LDA gives γ′-AlNi₃ (space group #221) (+3.6% isotropic strain within the (110) plane) a lowest optical phonon frequency at Γ (imaginary shown as negative) of 188.8 cm⁻¹.
MACE-MPA-0 (machine-learned potential) predicts that BiRu₂O₆ (space group #162) has a lowest optical phonon frequency at Γ (imaginary shown as negative) of 85.52 cm⁻¹.
MACE-MPA-0 (machine-learned potential) gives Al₅WTi₂ (space group #25) a lowest optical phonon frequency at Γ (imaginary shown as negative) of 117.6 cm⁻¹.
PET-OMAD-S (machine-learned potential) predicts that Zr4AlC2As (space group P-6m2) has a lowest optical phonon frequency at Γ (imaginary shown as negative) of 85.88 cm⁻¹.
PBEsol predicts that IrAgSn4 (space group P4/mmm) has a lowest optical phonon frequency at Γ (imaginary shown as negative) of 66.23 cm⁻¹.
HSE06 gives Hf₃SrBaS₈ (space group #8) a lowest optical phonon frequency at Γ (imaginary shown as negative) of 59.75 cm⁻¹.
HSE03 gives Cu₃Rh₂ (space group #166) a lowest optical phonon frequency at Γ (imaginary shown as negative) of 66.76 cm⁻¹.
PET-OMat-S (machine-learned potential) gives CdZn4Se2Te3 (space group R3m) (+1% uniaxial strain along [1-100]) a lowest optical phonon frequency at Γ (imaginary shown as negative) of 26.95 cm⁻¹.
PBEsol predicts that brookite TiO₂ (under uniaxial strain of +1.6% in the [001] direction) has a lowest optical phonon frequency at Γ (imaginary shown as negative) of 115.8 cm⁻¹, an average high-frequency dielectric constant of 7.031 and a directionally averaged long-wavelength refractive index of 2.652. In the lab, unstrained TiO2 (P42/mnm) shows an electronic permittivity of 6.34 (average over crystal directions). In the lab, unstrained TiO2 (brookite, Pbca) shows a refractive index of 2.6 (at 500 nm).
MACE-MPA-0+D3(BJ) (machine-learned potential) predicts that Mg3Sn2ZnO6 (space group P4mm) has a lowest optical phonon frequency at Γ (imaginary shown as negative) of -138.2 cm⁻¹.
PBEsol gives HgAgPSe₄ (space group #7) a lowest optical phonon frequency at Γ (imaginary shown as negative) of 30.19 cm⁻¹.
PET-MAD-S 1.6 (machine-learned potential) predicts that ordered AlP₀.₆As₀.₄ (space group #160) has a lowest optical phonon frequency at Γ (imaginary shown as negative) of 57.35 cm⁻¹, a mean phonon thermal conductivity κph at a temperature of 300 K of 55.34 W/m-K, a lattice contribution to the thermal conductivity normal to the c axis at 300 K of 66.12 W/m-K and a lattice thermal conductivity (κxx + κyy + κzz)/3 at 300 K with one isotope per element of 55.34 W/m-K.
PBEsol gives AuCr₂Se₄ (space group #227) a lowest optical phonon frequency at Γ (imaginary shown as negative) of 54.83 cm⁻¹.
AM05 predicts that FrRbAg2Te2 (space group P-3m1) (at 1.5 GPa) has a lowest optical phonon frequency at Γ (imaginary shown as negative) of 37.65 cm⁻¹.
EAM (force field) predicts that FeNiCu2 (space group I-4m2) has a lowest optical phonon frequency at Γ (imaginary shown as negative) of 174.8 cm⁻¹.
MACE-MPA-0 (machine-learned potential) gives RhLiSe₂ (space group #166) a lowest optical phonon frequency at Γ (imaginary shown as negative) of 132.6 cm⁻¹.
PBEsol predicts that BeMg₂Se₃ (space group #9) has a lowest optical phonon frequency at Γ (imaginary shown as negative) of 61.51 cm⁻¹.
rVV10 gives ordered WSe₀.₅STe₀.₅ (space group #8) (under uniaxial strain of -1% in the [001] direction) a lowest optical phonon frequency at Γ (imaginary shown as negative) of 19.68 cm⁻¹.
r2SCAN predicts that stannite-type SnZnCu₂S₄ has a lowest optical phonon frequency at Γ (imaginary shown as negative) of 75.18 cm⁻¹, a mean phonon thermal conductivity κph at a temperature of 300 K of 9.820 W/m-K, a lattice contribution to the thermal conductivity normal to the c axis at 300 K of 10.14 W/m-K, a κL along the c axis at 300 K of 9.184 W/m-K and a lattice thermal conductivity (κxx + κyy + κzz)/3 at 300 K with one isotope per element of 9.945 W/m-K. Experiment gives it a thermal conductivity of 3 W/(m K) (300 K, measured total conductivity of a poor electrical conductor).
HSE06 gives Ir₇Fe (space group #225) (pressurized to 5 GPa) (remark: not the ground state) a lowest optical phonon frequency at Γ (imaginary shown as negative) of 103.2 cm⁻¹.
r2SCAN+D3(BJ) gives NiIrBa₂ (space group #160) a lowest optical phonon frequency at Γ (imaginary shown as negative) of 53.48 cm⁻¹.
r2SCAN predicts that Ti4S7Te (space group R3m) has a lowest optical phonon frequency at Γ (imaginary shown as negative) of 81.79 cm⁻¹.
r2SCAN gives HgAg₂GeS₃Te (space group #8) (-1.5% isotropic strain within the (001) plane) a lowest optical phonon frequency at Γ (imaginary shown as negative) of 18.77 cm⁻¹.
PET-OMat-S (machine-learned potential) predicts that Sc₂InYTe₂ (space group #99) (+0.8% isotropic strain within the (001) plane) has a lowest optical phonon frequency at Γ (imaginary shown as negative) of 24.09 cm⁻¹.